Zr2MnCo2Ga intermetallic (R-3m) by r2SCAN (remark: the magnetic order is undecided) => largest atomic moment 3.06 μB, magnetisation 0.06 T, size of the spin polarisation at Fermi level 7 %, lead of parallel spins over the best other order -34 meV per magnetic atom
CuSbTe2O8 (Pm), lattice fixed to that of CuSbSe2O8 by PBEsol (remark: doubtful) => mean distance from the Te site to its 4 nearest neighbours 1.857 Å
HfMnIr2 intermetallic (Fm-3m) by r2SCAN => density 16.17 g/cm³, energy above competing phases 20 meV/atom, cohesive energy 6.77 eV/atom, states at Fermi level 0.19 per eV per atom
Li2PO2N (Cmc2_1) by HSE06 => formation energy -1.98 eV per atom
Sr3Ge2C6H3 (R3m) by phonons alone in r2SCAN, at 300 K => mean free path of electrons at 300 K in r2SCAN 24.0 nm
ThIr2Be2 intermetallic (I4/mmm), NM calculation by r2SCAN => formation energy -0.77 eV per atom
BaIr2P2 (barium iridium phosphide) (I4/mmm), compare: structure by PBEsol => volume in PBEsol 19.40 Å³ per atom, formation energy in PBEsol -0.899 eV per atom; vs experiment: volume = 19.58 Å³/atom (diffraction)
RhSn2 intermetallic (I4/mcm), compare: structure by PBEsol against the same structure => energy in PBEsol above the lower structure in its try's report -12 meV per atom
HfTiC2 (P4/mmm) by r2SCAN => density of states within about 0.4 eV of the Fermi level 0.133 states/eV per atom
hexagonal K2GeF6 (P6_3mc) by r2SCAN => shear modulus 15 GPa, Young's modulus 39 GPa
Hf3Ir3Ge2 (Cmcm) by PBE => magnetic moment 0.00 μB per atom
delafossite AgInO2 (R-3m), +3.6% biaxial strain in the (0001) plane, other dimensions held by GLLB-SC => calculated band gap 1.22 eV; vs experiment: AgInO2 (R-3m): optical gap = 2.1 eV (from a Tauc plot, at an unstated temperature, by diffuse reflectance, on a powder)
LuY2Pt (Pnma) by r2SCAN (remark: the magnetic order is undecided) => largest atomic moment 0.04 μB, magnetisation 0.05 T, size of the spin polarisation at Fermi level 21 %, lead of parallel spins over the best other order 3 meV per magnetic atom
Ba2Pt (R-3m) by r2SCAN => volume 46.0 Å³ per atom
MoI3 (molybdenum iodide) (R-3) by r2SCAN+U+rVV10 => volume 36.7 Å³ per atom
SrPdSi3 (strontium palladium silicide) (I4mm) by r2SCAN => magnetic moment 0.00 μB per atom
NaFeCl4 (sodium iron chloride) (P2_12_12_1) by r2SCAN+U => largest altermagnetic splitting 0.08 eV, mean altermagnetic splitting 0.008 eV, lead of the best altermagnetic order over the best other 0.9 meV per magnetic atom
BaMgBO3F (P-6) by LDA+U => calculated band gap 4.14 eV
Sn2OF2 (C2/m) by r2SCAN+rVV10 => magnetic moment 0.00 μB per atom
Sm6PdCd2 intermetallic (P-62m) by r2SCAN => formation energy -0.34 eV per atom
α-Pt2Si by r2SCAN => share of sunlight that a flat surface absorbs 33 %, plasmonic quality −ε1/ε2 at 633 nm 0.36, reflectance at 633 nm 64 %, transmittance of daylight through a film 10 nm thick 27 %, contrast of the reflectance between polarisations at 633 nm 21 points, ratio of the second-greatest to the greatest of the three principal plasma energies 0.66
ordered Mg0.5Zn0.5O (Cm), (010) surface, 6.5-Å-thick slab by LDA => surface ionization energy 5.94 eV
LiCuS (P42/mmc) by PBE+D3 => calculated band gap 0.68 eV; vs experiment: LiCuS (phase not stated): optical gap = 2.5 eV (forbidden direct transition assumed, sputtered film, optical transmission and reflection)
BaSrYH7 (Cm) by r2SCAN+rVV10 => volume 13.9 Å³ per atom
HfGe (hafnium germanide) (Cmcm) by r2SCAN => phonon-limited resistivity at 300 K along the best direction in r2SCAN 22.99 μΩ cm, ratio of the highest to the lowest resistivity by direction in r2SCAN 1.38, phonon-limited resistivity at 77 K by Ziman's formula in r2SCAN 4.54 μΩ cm, rise of the phonon-limited resistivity with temperature at 300 K in r2SCAN 0.36 % per K, Drude lifetime of the electrons at 300 K in r2SCAN 13.0 fs, plasma energy in r2SCAN 3.78 eV
ZrCl4 (C2/m) by r2SCAN+D4 => magnetic moment 0.00 μB per atom
K2LiScF6 (potassium lithium scandium fluoride) (R-3m) by HSE06 => volume 14.5 Å³ per atom
HfGeN2 (R3m) by PET-OMat-S (machine-learned potential) (remark: doubtful: it relaxed to a cell whose proportions differ from the given one's by over 8%) => lowest optical phonon at the zone centre (negative if imaginary) 130.7 cm⁻¹
AlB2-type MgB2 (P6/mmm) by r2SCAN => elastic constant C13 37.49 GPa, elastic constant C33 276.1 GPa, Drude plasma energy (mean over directions) 7.094 eV, Drude plasma energy (in the basal plane) 7.213 eV, Drude plasma energy (along c) 6.849 eV, resistivity times mean free path, ρλ (mean over directions) 9.324 10⁻¹⁶ Ω m²; vs experiment: plasma energy = 6.3 eV (in the basal plane, 295 K, ellipsometry and reflectivity), plasma energy = 6.3 eV (roughly, along c, from the spectral weight below 1.7 eV, at room temperature, by ellipsometry and reflectivity, on a single crystal)
gallium-doped germanium with a dopant concentration of 10^20.15 cm⁻³, grown at 600 °C under a hydrogen partial pressure of 10^−1 bar and subsequently annealed at 300 °C by VASP (PBEsol with hybrid band edges) (remark: in holes, at the solubility limit) => log10 of the doping limit per cm³ 20.39
CsCl3 (cesium chloride) (Pnma) by r2SCAN+rVV10 => density 3.04 g/cm³, cohesive energy 2.51 eV/atom
AgHgSbSe3 (Cmc21) by r2SCAN+rVV10 => formation energy -0.17 eV per atom